DFT results

compound	symmetry	case	experimental value	method	mean atomic volume [Å³/atom]
Rb2NiBr6	I4/mmm	-	-	r²SCAN+rVV10	29
orthorhombic BaPb$_2$F$_6$	Pnma	-	-	HSEsol	16
trigonal K$_2$PdC$_2$	P$\bar{3}$m1	[0001] axis strained uniaxially by +1.5%	-	GGA-PBEsol	24
NiPdTe	Pnma	-	-	r²SCAN	17
rhombohedral cesium iodate (CsIO$_3$)	R3m	-	volume 20.37 Å³/atom (296 K, diffraction)	r²SCAN0	20
monoclinic HoScO$_2$Cl$_2$	P2$_1$/m	-	-	r²SCAN+rVV10	19
ZnFeTi2O6	P1	-	-	r²SCAN+U	10
h-boron nitride	-	-	volume 9.04 Å³/atom (diffraction)	r²SCAN+D4	9
cubic LiLa$_3$S$_4$	Pm$\bar{3}$m	-	-	r²SCAN+rVV10	24
trigonal (SeCl$_3$)(SO$_3$Cl)	P3	-	-	r²SCAN+D4	26
zinc-blende boron arsenide	-	+3% equibiaxial strain in (001)	unstrained BAs (F-43m): volume 13.63 Å³/atom (diffraction)	GGA-PBEsol	14
tetragonal Ti$_2$TaWN$_2$	P4mm	-	-	PET-OMat-S (machine-learned potential)	13